Computed values

compound & space group & case & observed & method & remark & result \\
\hline
MgS & P42/mnm & - & - & r²SCAN & - & calculated bandgap energy 4.08 eV \\
Sr2Cu(PO4)2 & C2/m & - & - & r²SCAN+U & - & modulus of rigidity 31 GPa; elastic modulus (E) 82 GPa \\
magnesium titanium nitride (Mg$_4$TiN$_4$) & P$\bar{1}$, #2 & Al substitutional on Ti & - & HSE & further charges may be stable & acceptor level (−/0) above E$_v$ 0.79 eV; acceptor level (−/0) below E$_c$ 1.99 eV \\
barium bromapatite (Ba$_5$(PO$_4$)$_3$Br) & - & T = 300 K & - & r²SCAN & - & κ$_L$,a 0.99 W/mK; lattice contribution to the b-axis thermal conductivity 0.99 W/mK; κ$_{lat}$ (c axis) 1.2 W/mK \\
cadmium beryllium selenide (Cd$_3$BeSe$_4$) & P$\bar{4}$3m, #215 & - & - & r²SCAN+rVV10 & - & heat capacity per unit mass at constant volume and 298 K 0.280 J g⁻¹ K⁻¹ \\
Sr2Ta2O7 & Cmcm & +1.12% shear strain between [100] and [001] & - & GGA-PBEsol & - & mean electronic dielectric constant ε$_∞$ 4.518; isotropically averaged refractive index n(λ → ∞) 2.126 \\
Ni$_3$TeO$_8$ & P2, #3 & - & - & r²SCAN+U & - & single-crystal elastic constant C46 -12.1 GPa \\
Er$_3$SiO$_4$(SeO$_3$)$_2$F & Pnna, #52 & - & - & r²SCAN shifted to the HSE06 gap & 4f levels left out & absorption threshold for vertical transitions at α = 1 μm⁻¹ 5.80 eV; calculated absorption edge offset above E$_g$ 0.03 eV; absorption threshold for vertical transitions at α = 10 μm⁻¹ 5.97 eV; direct absorption coefficient at 589 nm 0.00 per μm; ideal solar conversion efficiency of a 0.5 micron thick PV cell without phonon-assisted absorption 0.0 % \\
lead tin selenide (PbSn$_3$Se$_4$) & Cmmm, #65 & - & - & r²SCAN+rVV10 & - & interband contribution to ε$_2$ at 3 eV 22; interband contribution to ε$_2$ at 5 eV 4.1 \\
BaSrMg2Bi4 & I4mm & - & - & r²SCAN+rVV10 & - & hyperbolic spectral bandwidth Δ(ħω) 1.24 eV; average imaginary part of the interband relative permittivity (800–2500 nm) 3.5 \\
C$_7$H$_7$Cl$_2$N & P2$_1$/c, #14 & - & - & r²SCAN + spin-orbit coupling & - & spin-splitting energy ΔE (VB) 0.00 meV; valence-band linear Rashba/Dresselhaus spin-splitting coefficient 0.00 eV Å; conduction band spin-splitting energy 0.00 meV; spin-splitting coefficient α$_{CB}$ 0.00 eV Å \\
Hf$_2$BC & Cmcm, #63 & - & - & r²SCAN & - & bulk modulus B 218 GPa \\
SrNbF6 & R-3m & - & - & r²SCAN & - & conduction-band effective mass 7.80 m_e \\
RbErO2 & R-3m & - & - & r²SCAN & 4f levels left out & hull distance 0.0 meV/atom; mass density 7.12 g cm⁻³ \\
ordered AlSb$_{0.75}$As$_{0.25}$ & R$\bar{3}$m, #166 & P = 3 GPa & - & GGA-PBEsol & without LO-TO splitting & top zone-centre optical mode 295 cm⁻¹ \\
Zr6Pt2P & P-62m & - & - & r²SCAN & - & bulk modulus B 145 GPa \\
Ga$_3$Al$_6$Sb$_5$As$_4$ & Imm2, #44 & - & - & HSE & - & calculated min. direct gap 0.94 eV \\
W2Ru3Ir3 & Pm & 99Ru Mössbauer spectrum & - & r²SCAN & - & average isomer shift relative to Ru metal -0.06 mm/s \\
titanium silver boride (Ti$_2$Ag$_5$B$_2$) & P$\bar{3}$m1, #164 & - & - & r²SCAN & - & mass density 8.30 g cm⁻³; formation energy with respect to competing phases 53 meV/atom; cohesive energy per atom 4.36 eV per atom; total DOS at the Fermi energy 0.36 per eV per atom \\
yttrium tantalum oxide (YTaO$_4$) & C2/m, #12 & - & YTaO4 (P2/c): volume 12.21 Å³/atom (diffraction) & PET-OMat-S+D3(BJ) (machine-learned potential) & - & average volume per atom 15.3 Å^3/atom \\
In2Al3P5 & C2 & (100) surface, 17.8 Å film & - & HSE & - & surface electron affinity χ 3.31 eV \\
scandium iron silicide (Sc$_2$FeSi$_2$) & C2/m, #12 & - & - & r²SCAN & - & first-neighbor distance r(Fe–Si) 2.29 angstrom; first-neighbor distance r(Sc–Si) 2.75 angstrom \\
C15H14O5 & P-1 & - & - & r²SCAN+rVV10 & - & first-neighbor distance r(H–O) 1.02 angstrom; first-neighbor distance r(C–H) 1.08 angstrom; first-neighbor distance r(C–O) 1.23 angstrom; smallest carbon–carbon separation d$_{min}$ 1.38 angstrom \\
lithium barium arsenide (LiBaAs) & P$\bar{6}$m2, #187 & missing Ba atom, in the growth limit that most favours this defect & - & r²SCAN+rVV10 with HSE06 band edges & further charges may be stable & E$_{form}$ (E$_F$ at midgap) 2.43 eV \\
RaCrP$_2$O$_7$ & P$\bar{1}$, #2 & - & - & r²SCAN+U & - & avg. Bader charge (Ra) 1.75 e; avg. Bader charge (Cr) 1.53 e; avg. Bader charge (P) 3.86 e; avg. Bader charge (O) -1.57 e \\
aluminum titanium vanadium oxide (AlTiVO$_6$) & P4$_2$nm, #102 & - & - & r²SCAN & - & conduction-band effective mass 3.50 m_e \\
Rb$_3$Mn$_2$Br$_2$Cl$_5$ & I4/mmm, #139 & T = 300 K & - & r²SCAN+U+rVV10 & - & 50% quantile of the κ$_L$-weighted phonon frequency distribution for a 100 nm grain size 48 cm⁻¹; 90% quantile of the κ$_L$-weighted phonon frequency distribution for a 100 nm grain size 181 cm⁻¹ \\
Mg$_4$In$_2$Ga intermetallic & Immm, #71 & - & - & r²SCAN & - & electric field gradient (EFG) V$_{zz}$ at indium nuclei -11.9 ×10²¹ V/m²; η$_Q$(In) 0.42; magnitude of C$_Q$(In) 222 MHz; highest nuclear quadrupole resonance frequency of indium 36.4 MHz; electric field gradient (EFG) V$_{zz}$ at gallium nuclei 8.21 ×10²¹ V/m²; η$_Q$(Ga) 0.43 \\
beta-PdCu & - & - & - & r²SCAN & - & 4d orbital population per Pd atom (occupied states) 9.5; normalized first moment of the occupied Pd 4d projected density of states about E$_F$ -2.37 eV; 3d orbital population per Cu atom (occupied states) 9.8; normalized first moment of the occupied Cu 3d projected density of states about E$_F$ -1.94 eV \\
BaCoTeO6 & C2 & - & - & r²SCAN+U & - & electron DOS mass m$_{de}$ 11 m_e; effective DOS N$_c$ (T = 300 K) 9e+20 cm^-3; CB1–CB2 separation within the CBM spin channel 0.09 eV; effective mass of a hole (m*$_h$) 8.8 m_e; m*$_{DOS}$,h 7.0 m_e; effective density of states in the valence band at 300 K 4.6e+20 cm^-3 \\
HoCuPb intermetallic & P6$_3$/mmc, #194 & - & - & r²SCAN & - & hyperbolic spectral bandwidth Δ(ħω) 0.10 eV; average imaginary part of the interband relative permittivity (800–2500 nm) 30 \\
BaZn$_3$Al$_2$ intermetallic & Cmcm, #63 & - & - & r²SCAN & - & bulk modulus B 56 GPa \\